Calculated properties

| formula | symmetry | case | method | remark | result | measured |
|---|---|---|---|---|---|---|
| Cs2NaSbF6 | R3m | - | r2SCAN | - | density 2.99 g/cm³; energy above competing phases 166 meV/atom; cohesive energy 3.72 eV/atom | - |
| tetragonal Cd₂ZnSe₃ | I4̄m2 | - | PET-OMAD-S (machine-learned potential) | - | bulk modulus 55 GPa | - |
| tetragonal CSi₇ | P4̄m2 | - | GFN1-xTB (tight binding) | - | volume 18.8 Å³ per atom | - |
| orthorhombic BaCuF₄ | Cmc2₁ | - | r2SCAN+rVV10 | - | magnetic moment 0.00 μB per atom | - |
| cubic rubidium tantalate | - | - | r2SCAN | - | volume 13.1 Å³ per atom | RbTaO3 (C2/m): volume 16.53 Å³/atom (diffraction) |
| monoclinic ordered HfSe₁.₅S₁.₅ | Pm | sheet, layer count 1 | PET-MAD-S 1.6+D3(BJ) (machine-learned potential) | doubtful | cleavage energy 0.35 J/m² | - |
| tetragonal Li₂MgSnSe₄ | I4̄ | - | HSEsol | - | volume 25.1 Å³ per atom | - |
| trigonal TlPd₂Te₃ | P3̄m1 | - | r2SCAN | - | density 8.08 g/cm³; energy above competing phases -48 meV/atom; cohesive energy 3.26 eV/atom; states at Fermi level 0.064 per eV per atom | - |
| trigonal BiFeTeO₆ | P3̄1c | - | r2SCAN+U | - | density 6.90 g/cm³; energy above competing phases -11 meV/atom | - |
| tetragonal Ag₂GaTe₂I | I4̄m2 | - | HSE06 | - | volume 32.5 Å³ per atom | - |
| PtGeTe | Pmn21 | - | r2SCAN+rVV10 | - | density 10.25 g/cm³; energy above competing phases 49 meV/atom; cohesive energy 4.69 eV/atom; states at Fermi level 0.11 per eV per atom | - |
| rhombohedral AgCd₂ScTe₄ | R3m | - | HSE06 | - | calculated least direct gap 1.58 eV | - |
| monoclinic NaMnPd₂O₆ | C2 | - | r2SCAN+U | the magnetic order is undecided | magnetic moment 0.40 μB per atom | - |
| cubic TiNi₂Sn | Fm3̄m | pressurized to 2 GPa | PBEsol | without LO-TO splitting | highest zone-center phonon 222 cm⁻¹ | - |
| InAlN2 | R3m | -1.5% biaxial strain in the (0001) plane | PBE | - | electron effective mass 0.14 electron masses | - |
| trigonal AlBPSb | P3m1 | - | PBEsol | doubtful | mean electronic relative permittivity 10.73; long-wavelength refractive index (mean over directions) 3.275 | - |
| Ga2AlNP2 | Imm2 | (100) surface, 5.4 Å film | PBEsol | doubtful: the gap is so narrow that the bands may be crossed or inverted | calculated smallest direct gap 0.295 eV | - |
| monoclinic ZrSSe | C2/m | sheet, number of layers: 2 | PET-OMAD-S+D3(BJ) (machine-learned potential) | - | cleavage energy 0.76 J/m² | - |
| monoclinic U₉B₂N₉ | C2/m | - | r2SCAN | - | magnetic moment 0.00 μB per atom | - |
| rhombohedral Ca₃Ga₃Sn₂GeH₃ | R3 | - | PBEsol | - | bulk modulus 50 GPa | - |
| RbSnTeCl | Pmn21 | - | HSE06 | - | calculated least direct gap 1.08 eV; density 4.26 g/cm³; energy above competing phases 27 meV/atom | - |
| tetragonal LiTlZn₂S₄ | I4̄ | - | r2SCAN+rVV10 | - | density 4.62 g/cm³; energy above competing phases 2 meV/atom; cohesive energy 3.32 eV/atom | - |
| Zr2H | Pn-3m | - | r2SCAN | - | formation energy -0.29 eV per atom | - |
| W3MoS6Se2 | Cm | sheet, 2 layers | MACE-MPA-0+D3(BJ) (machine-learned potential) | - | cleavage energy 0.50 J/m² | - |
| monoclinic silver tetrafluoroaurate | C2/m | - | r2SCAN+rVV10 | - | change of the mean refractive index with pressure 44.30 10⁻³ per GPa; largest stress-optic coefficient 181.3 per TPa; largest acousto-optic figure of merit for longitudinal sound 485.58 10⁻¹⁵ s³/kg; largest Brillouin figure n⁷p²/ρv 7920.4 10⁻⁹ m² s/kg | - |
| cubic LiZn₆Al | Fm3̄m | - | PBE | - | formation energy -0.06 eV per atom | - |
| trigonal Sr₂Pd₁₈Sb₃P₇ | P3m1 | - | r2SCAN | - | formation energy -0.61 eV per atom | - |
| monoclinic NaNi₂O₄ | C2/m | u: 7.9, double counting: following, kelvin: 600 | PBEsol+DMFT at 600 K with U = 7.9 eV, paramagnetic | - | paramagnet's gap by DMFT 0.0 eV; mass enhancement by DMFT 1.8; electronic heat capacity coefficient γ by DMFT, per formula unit 39.4 mJ/(mol K²); paramagnet's largest lasting local moment along one axis by DMFT 0.5 μB; largest instantaneous local moment along one axis by DMFT 1.25 μB | - |
| CaF2 | Fm-3m | +2% biaxial strain in the (001) plane, other dimensions held | PBE | - | static dielectric constant 9.7 | unstrained CaF2 (Fm-3m): static permittivity 6.76 (at 0.1 MHz) |
| Sr2ZnN2 | I4/mmm | +0.75% biaxial strain in the (001) plane | PBEsol | without LO-TO splitting | highest zone-center phonon 665 cm⁻¹ | - |
| Co3Ge2Si | P-62m | - | phonons alone in PBEsol, at 300 K | - | mean free path of electrons at 300 K 20.6 nm | - |
| trigonal GaIn₂P₃ | P3m1 | - | PET-MAD-S 1.6 (machine-learned potential) | - | formation energy -0.39 eV per atom | - |